DFT results

| crystal | space group | case | measured | functional | remark | result |
|---|---|---|---|---|---|---|
| LiBiSe2 | #141 | - | - | r²SCAN+rVV10 | - | heat of formation -0.80 eV/atom |
| Mo4STe7 | P3m1 | Sn substituting for Mo (site 2 of 4), 1 in 12 | - | rev-vdW-DF2 | doubtful: the moment doesn't fit the electron count, so bands are partly filled on this k-mesh | calculated E_LUMO − E_HOMO 0.000 eV |
| imiterite (Ag2HgS2) | - | - | - | DD-RSH-CAM with spin-orbit coupling | - | calculated DD-RSH-CAM E_g(min. direct) − E_g(fundamental) 0.00 eV |
| TcRh | R-3m | - | - | DFT (PBEsol) | - | heat of formation -0.04 eV/atom |
| Hf3VN4 | #221 | - | - | DFT (PBEsol) | not the ground state | single-crystal elastic constant C44 130.3 GPa; maximum local spin moment 1.324 μ_B; VRH Poisson's ratio 0.237; longitudinal wave speed c_L in a polycrystal 6.417 km s⁻¹; polycrystalline transverse sound velocity 3.765 km s⁻¹; Debye temperature from elastic constants 560.5 K |
| TaI3Br | #6 | - | - | r²SCAN+rVV10 | - | heat of formation -0.66 eV/atom |
| Li3Pd2 | #166 | - | - | r2SCAN meta-GGA | - | electron-phonon resistivity at 300 K 9.2 μΩ·cm |
| zinc-blende AlP | F-43m | +2% uniaxial strain along [001] | unstrained AlP (cubic, F-43m): density 2.4 g/cm³ (300 K) | DFT (PBEsol) | - | D_calc 2.336 g/cm^3; average nearest-neighbor distance ⟨d_NN⟩ 2.374 Å; shortest Al nearest-neighbour distance 2.374 Å; maximum first-shell bond length around aluminum 2.374 Å; average transverse strain -0.665 % |
| lithium tetrahydroberyllate | #7 | without spin polarization | - | r2SCAN meta-GGA | - | heat of formation -0.32 eV/atom |
| Ra2YSbO6 | #225 | - | - | HSE06 hybrid DFT | - | calculated lowest direct bandgap 5.44 eV |
| CsCl-type ScRu | - | - | volume 16.43 Å³/atom (diffraction) | DFT (PBE) | - | volume per atom 16.5 Å³/atom |
| ordered Mg0.5Zn0.5Se | - | film with its surfaces parallel to the (11-20) planes, ~8 Å thick | - | DFT (PBE) | - | conduction band minimum below the vacuum level 3.61 eV |
| MgIn2Te | I4/mmm | - | - | DFT (PBEsol) | - | D_calc 5.78 g/cm^3; N(E_F) 0.57 per eV per atom |
| KScO2 | #166 | - | - | PBE0 | - | calculated min. direct gap 6.659 eV |
| ordered Rb0.5K0.5PdF3 | #225 | - | - | r²SCAN linear response, Monte Carlo | - | antiferromagnetic ordering temperature T_N from linear-response exchange parameters 802 K |
| LiScBi | P63/mmc | - | - | DFT (PBE) | - | total magnetic moment per atom 0.00 μB per atom |
| TlBiSI2 | #11 | - | - | rev-vdW-DF2 | - | heat of formation -0.50 eV/atom |
| CsCl-type MgTl | - | - | - | DFT-LDA | - | bulk elastic modulus 44 GPa |
| perovskite cesium calcium hydride | #221 | - | - | HSE06 hybrid DFT | - | calculated energy band gap 4.30 eV |
| Sr5Hg7Ti12O36 | #44 | - | - | r2SCAN meta-GGA | - | calculated Kane parameter E_p for the transition across the lowest direct bandgap 0.19 eV |
| Al2SiO2N2 | #6 | - | - | r2SCAN meta-GGA | - | heat of formation -2.24 eV/atom |
| Eu2AlUO6 | #225 | - | - | r2SCAN meta-GGA | - | calculated lowest direct bandgap 0.78 eV |
| Sc2Ni2Ga | #71 | - | - | r2SCAN meta-GGA | - | heat of formation -0.62 eV/atom |
| TaReO2(PO4)2 | #2 | - | - | r2SCAN meta-GGA | - | total magnetic moment per atom 0.00 μB per atom |
| Y2PtSi2 | P63/mmc | - | - | r2SCAN meta-GGA | - | total magnetic moment per atom 0.08 μB per atom |
| LaMgAl | Imma | - | - | r2SCAN meta-GGA | - | total magnetic moment per atom 0.00 μB per atom |
| Cu4SiAs3P5 | #1 | - | - | HSE06 hybrid DFT | - | volume per atom 17.6 Å³/atom |
| La10Pb5I2 | #8 | - | - | r2SCAN meta-GGA | - | heat of formation -0.89 eV/atom |
| MgO | Pm-3n | - | MgO (Fm-3m): refractive index 1.7 (at 2200 nm, 298 K); MgO (NaCl type, Fm-3m): electronic permittivity 2.95 (infrared reflectivity oscillator fit) | DFT (PBE) | - | lowest zone-center optical phonon frequency (negative if imaginary) 191.9 1/cm; relative permittivity ε_r (electronic contribution, averaged over directions) 2.596; directionally averaged long-wavelength refractive index 1.611; n_e − n_o 0.000 |
| germanium dioxide | #15 | - | - | DFT (PBE) | - | CBM effective mass 0.48 mₑ |
| HfZrF8 | P-42m | temperature: 300 | - | PET-MAD, anharmonic (SCPH), on a structure that the potential relaxed and DFT didn't | - | static ω_min in the supercell (SCPH, ML potential, T = 300 K) -18 1/cm; lowest static phonon frequency among unit-cell-doubling modes at 300 K from SCPH using a machine-learning interatomic potential 67 1/cm; degree of anharmonicity σ at 300 K from SCPH with a machine-learning potential 0.24; dynamical stabilization temperature (SCPH, machine-learned potential) 550 K |
| TaNi3 | #139 | cell parameters taken from TaGa3 | - | DFT (PBEsol) | - | total magnetic moment per atom 0.00 μB per atom |